DFT results

compound & symmetry & case & method & calculated band gap [eV] & experiment \\
\hline
monoclinic GeS$_2$ & P2$_1$/c & - & PBE0 & 4.14 & GeS2 (amorphous, glass): optical gap 3.2 eV (approximate) \\
monoclinic BaCaH$_2$O$_2$At$_2$ & Cm & - & HSE06 & 3.58 & - \\
monoclinic ZrSeHI & Cm & - & DD-RSH-CAM & 2.50 & - \\
tetragonal Ni$_2$PdIn & P4/mmm & - & PBEsol & 0.00 & - \\
tetragonal Ba$_2$PdAu$_4$Ga$_3$ & P-4m2 & - & r2SCAN & 0.00 & - \\
tetragonal RhAgCu$_4$ & P4/mmm & - & HSE06 & 0.00 & - \\
NaLiTeO4 & I-4 & +1.6% uniaxial strain along [110] & PBEsol+D3(BJ) & 2.79 & - \\
monoclinic Ac$_4$N$_2$SeO$_2$ & C2/m & - & DSH & 2.30 & - \\
LiMnIrH6 & F-43m & - & r2SCAN & 2.66 & - \\
Pd2Au8Sn & C2/m & - & HSE06 & 0.00 & - \\
Mn$_2$AlB$_2$ MAB phase & - & - & rev-vdW-DF2 & 0.00 & band gap 0 eV (metallic, no gap) \\
monoclinic BaCuSbSe$_3$ & P2$_1$/m & - & HSE06 & 1.37 & - \\
tetragonal CsK$_2$VSe$_4$ & I-42m & - & r2SCAN+rVV10 & 1.53 & - \\
cubic NiGe & P2$_1$3 & - & HSE06 & 0.00 & - \\
rock-salt PbTe & - & - & r2SCAN0 & 1.93 & band gap 0.32 eV (298 K) \\
hexagonal CaNi$_3$Sn$_2$ & P6$_3$/mmc & - & HSE06 & 0.00 & - \\
triclinic Ag$_9$BS$_6$ & P1 & - & HSE06 & 1.20 & - \\
orthorhombic Y$_3$TaO$_7$ & Cmcm & - & evGW0@r2SCAN & 5.87 & - \\
tetragonal Ta$_2$WMo$_2$ & I4mm & - & HSE06 & 0.00 & - \\
monoclinic Na$_3$Ce$_2$PaSe$_6$ & C2/m & - & HSE06 & 0.00 & - \\
rhombohedral HgZnSeS & R3m & - & HSE06 & 1.23 & - \\
Cs3RbLi3Te3 & P4/nmm & - & HSE06 & 0.00 & - \\
ZrMo2O5 & Pmmn & - & r2SCAN & 0.00 & - \\
monoclinic Hg$_2$SO$_4$ & P2/c & - & LDA & 2.03 & - \\